formula & method & unit cell volume \\
\hline
Hf2Si (Al2Cu type, I4/mcm, Z = 4) & experiment & 222.7 Å³, or 18.56 Å³ per atom \\
Hg3Se2Cl2 (I213, Z = 4, diffraction) & experiment & 743.7 Å³, or 26.56 Å³ per atom \\
Al2Pt (Fm-3m, Z = 4, diffraction) & experiment & 206.4 Å³, or 17.20 Å³ per atom \\
Cs2KEuCl6 (elpasolite (cubic K2NaAlF6 type), Fm-3m, Z = 4, powder X-ray diffraction) & experiment & 1397 Å³, or 34.94 Å³ per atom \\
ZnCdC4(SN)4 (I-4, 28 atoms per cell, X-ray diffraction) & experiment & 542.6 Å³, or 19.38 Å³ per atom \\
CaAu2 (Imma, 12 atoms per cell, diffraction) & experiment & 262.5 Å³, or 21.88 Å³ per atom \\
C3H3N2S (P21/c, 36 atoms per cell, 150 K, diffraction) & experiment & 386.8 Å³, or 10.74 Å³ per atom \\
C6H9P2O6N2Cl (P-1, 52 atoms per cell, 100 K, diffraction) & experiment & 536 Å³, or 10.31 Å³ per atom \\
YH2 (fcc (beta phase, fluorite type), Fm-3m, Z = 4, 300 K, quoted from earlier experiments) & experiment & 140.6 Å³, or 11.72 Å³ per atom \\
KYS2 (α-NaFeO2 type, R-3m, hexagonal axes, 12 atoms per cell) & experiment & 306.1 Å³, or 25.51 Å³ per atom \\
Li4NCl (R-3m, hexagonal axes, 18 atoms per cell, powder X-ray diffraction) & experiment & 229.2 Å³, or 12.73 Å³ per atom \\
Rb2PdI2Br4 (I4/mmm, Z = 2, diffraction) & experiment & 638.2 Å³, or 35.45 Å³ per atom \\
EuIO (P4/nmm, 6 atoms per cell, diffraction) & experiment & 146.5 Å³, or 24.41 Å³ per atom \\
NaB3H4O7 (C2/c, Z = 8, diffraction) & experiment & 1116 Å³, or 9.30 Å³ per atom \\
Ba3Ta2CdO9 (P-3m1, Z = 1, powder XRD) & experiment & 215.9 Å³, or 14.39 Å³ per atom \\
NdP (Fm-3m, 8 atoms per cell, diffraction) & experiment & 201.4 Å³, or 25.18 Å³ per atom \\
LiC (Immm, Z = 4, diffraction) & experiment & 95.88 Å³, or 11.99 Å³ per atom \\
K3Na3Nb8P5O35 (R32, hexagonal axes, Z = 3, diffraction) & experiment & 2100 Å³, or 12.97 Å³ per atom \\
Nb3Ga (Pm-3n, 8 atoms per cell, arc-melted, annealed) & experiment & 138.2 Å³, or 17.27 Å³ per atom \\
Co3Sn2S2 (R-3m, hexagonal axes, Z = 3, diffraction) & experiment & 326.3 Å³, or 15.54 Å³ per atom \\
Fe2GeO4 (spinel, Fd-3m, 56 atoms per cell, normal spinel) & experiment & 595 Å³, or 10.63 Å³ per atom \\
VCu3Se4 (P-43m, Z = 1, X-ray diffraction) & experiment & 172.2 Å³, or 21.53 Å³ per atom \\
PbBr2 (Pnma, Z = 4, diffraction) & experiment & 364.1 Å³, or 30.34 Å³ per atom \\
C12H8FeN10 (C2/m, 62 atoms per cell, 293 K, diffraction) & experiment & 775.9 Å³, or 12.51 Å³ per atom \\
Nb3Se12I (P4/mnc, 64 atoms per cell, experimental cell quoted from earlier structure determination) & experiment & 1723 Å³, or 26.92 Å³ per atom \\
CaB2Rh3 (P6/mmm, Z = 1, diffraction) & experiment & 77.89 Å³, or 12.98 Å³ per atom \\
Na3Ga(SO4)3 (R-3, hexagonal axes, Z = 6, powder X-ray diffraction) & experiment & 1399 Å³, or 12.27 Å³ per atom \\
C16H14N4NiO6S4 (P-1, 45 atoms per cell, 100 K, diffraction) & experiment & 494.3 Å³, or 10.98 Å³ per atom \\
KSb2F7 (P21/c, Z = 4, diffraction) & experiment & 674.7 Å³, or 16.87 Å³ per atom \\
NH4H2PO4 (H2_2 tetragonal, I-42d, 48 atoms per cell) & experiment & 425.2 Å³, or 8.86 Å³ per atom \\
ZnPd(CN)4 (P42/mcm, Z = 2, single crystal, 291 K, single-crystal X-ray diffraction) & experiment & 387.5 Å³, or 19.37 Å³ per atom \\
CdH5C2SN3O5 (P-1, Z = 2, 291 K, diffraction) & experiment & 382.1 Å³, or 11.24 Å³ per atom \\